Calculated properties

| crystal | space group | system | theory | remark | theoretical band gap [eV] | experiment |
|---|---|---|---|---|---|---|
| BiSbSe2Te | R3m | sheet, 3 layers | optB86b-vdW | - | 0.47 | bulk BiSbSe2Te (tetradymite solid solution, R-3m): band gap 0.3 eV (77 K, scanning tunneling spectroscopy) |
| PbCaBr4 | P2_1/c | - | HSE | - | 4.00 | - |
| PtYAs | F-43m | - | LDA (VWN) | - | 0.00 | - |
| Ni2LaSi2 | I4/mmm | lattice fixed to that of LaNi2P2 | GGA-PBE | - | 0.00 | - |
| copper indium thiophosphate | Cc | - | DFT-LDA | - | 1.39 | - |
| Mg2Si | Fm-3m | -0.8% uniaxial strain along [111] | GGA-PBE | - | 0.15 | unstrained Mg2Si (Fm-3m): band gap 0.77 eV (extrapolated to 0 K) |
| hexagonal tungsten monocarbide | - | biaxially strained by +2.25% in the (10-10) plane, cell otherwise fixed | GGA-PBEsol | - | 0.00 | unstrained WC (P-6m2): band gap 0 eV (a metal, no gap) |
| FeMgCsTe3 | Cmcm | - | HSE | - | 1.49 | - |
| black arsenic | - | two-dimensional structure, 1-layer | DFT-LDA | doubtful: the gap is so narrow that the bands may be crossed or inverted | 0.06 | bulk As (Cmce): band gap 0.29 eV (quoted from a scanning tunnelling study) |
| SrNa2AsH | P4/mbm | - | an optimally tuned hybrid with spin-orbit coupling | - | 1.21 | - |
| LuYH6O6 | P-6 | - | HSE | - | 5.64 | - |
| MgZn2O3 | I-4m2 | +1.5% uniaxial strain along [001] | RPBE+D3 | - | 1.45 | MgZn2O3 (alloy, P63mc): band gap 3.99 eV (film, optical transmission) |
| ScTlCs2Br6 | Fm-3m | start: r²SCAN | GW (G₀W₀@r2SCAN) | - | 5.37 | - |
| Zr3LiSbTe3 | P2_1/m | - | r2SCAN+rVV10 | - | 0.00 | - |
| Pb2PoSe | P4/mmm | - | HSE | - | 0.38 | - |
| GaSrGeH | P3m1 | - | HSE06@PBE | - | 0.83 | - |
| HfZrO4 | Pmmn | (100) surface, 5.4 Å film | HSE06@PBE | - | 4.41 | - |
| ZrIr2Si | P6_3/mmc | - | r²SCAN | - | 0.00 | - |
| AlCuPt2 | P3m1 | - | PW91 | - | 0.00 | - |
| PtLi2H2 | Immm | - | HSE | - | 0.00 | - |
| CdZr4Si2 | Cmmm | - | r²SCAN | - | 0.00 | - |
| perovskite caesium cadmium fluoride | - | biaxially strained by +2% in the (001) plane | GGA-PBEsol | - | 3.03 | - |
| SnCuInAg | Pm | -2% uniaxial strain parallel to [001] | DFT-LDA | - | 0.00 | - |
| SnSrLiGe | Cmcm | - | r²SCAN | - | 0.00 | - |
| MoTaBa2O6 | P-3m1 | - | r²SCAN | - | 0.66 | - |
| WAgF8 | P2_1/m | - | r2SCAN+U | - | 1.14 | - |
| zinc-blende gallium(III) phosphide | - | - | B3LYP | - | 2.87 | band gap 2.3 eV (zinc-blende, indirect) |
| magnesium imide | P4/nmm | - | HSE | - | 3.21 | - |
| Bi3TlPt2 | Pm | - | r²SCAN | - | 0.00 | - |
| chalcopyrite zinc tin diarsenide | - | - | HSE | - | 0.76 | band gap 0.59 eV (single crystal) |
| CuAlSi2P4 | I-42m | - | HSE | - | 1.25 | - |
| TlLuTe2 | R-3m | - | HSE | - | 1.10 | - |